DFT results

Q: What does an optimally tuned hybrid with spin-orbit coupling give for ZnYCsTe₃ (R3m)?
A: The computed band gap is 2.03 eV.

Task: estimate the HSEsol result for BeCuP (F-43m).
Answer: computed band gap 1.37 eV

Task: estimate the HSE06 result for YTlTe₂ (R-3m).
Answer: computed band gap 1.18 eV

Task: estimate the GW (G0W0@PBE) result for wurtzite ZnO (P6₃mc).
Answer: computed band gap 1.84 eV
Measurements on it find a band gap of 3.4 eV (0 K).

Q: What does r2SCAN give for TaThO₄Cl (P2₁/m)?
A: The computed band gap is 4.40 eV.

Q: What does HSE06 give for Ho₂Cs₃F₉ (P6₃/mmc) (remark: 4f levels left out)?
A: The computed band gap is 8.38 eV.

Q: What does HSE06 give for Al₂Ga₃P₃As₂ (Imm2)?
A: The computed band gap is 2.18 eV.

Task: estimate the LDA result for rock salt ScN (Fm-3m).
Answer: computed band gap 0.00 eV
Measurements on it find a band gap of 0.9 eV.

Task: estimate the LDA result for ordered CdTe₀.₂₅Se₀.₇₅ (Cm).
Answer: computed band gap 0.21 eV

Task: estimate the r2SCAN result for PdP2O6 (Pmna).
Answer: computed band gap 2.21 eV

Task: estimate the r2SCAN result for CuAgNaF₆ (C2/c).
Answer: computed band gap 0.42 eV

Q: What does B3LYP give for ScLaO₃ (P-6m2) (at a pressure of 6 GPa)?
A: The computed band gap is 3.29 eV.
In experiments on ScLaO3 (Pnma) at ambient pressure, the band gap is 6.0 eV (onset of optical conductivity).

Task: estimate the PBEsol result for FeAs2 (Pnnm).
Answer: computed band gap 0.26 eV
Experimentally, it has a band gap of 0.22 eV (marcasite/loellingite type, thermal gap, from slope Eg/2kT, intrinsic above 170 K, resistivity vs temperature).

Q: What does HSE06 give for Pb2PtTeO6 (R3)?
A: The computed band gap is 0.81 eV.

Task: estimate the PBE0@PBE result for Ga₄AlYN₆ (Cm).
Answer: computed band gap 3.88 eV

Task: estimate the HSE06@PBE result for a (100) slab of Al₃P₂As (Pmn2₁) (5.9 Å thin film).
Answer: computed band gap 1.01 eV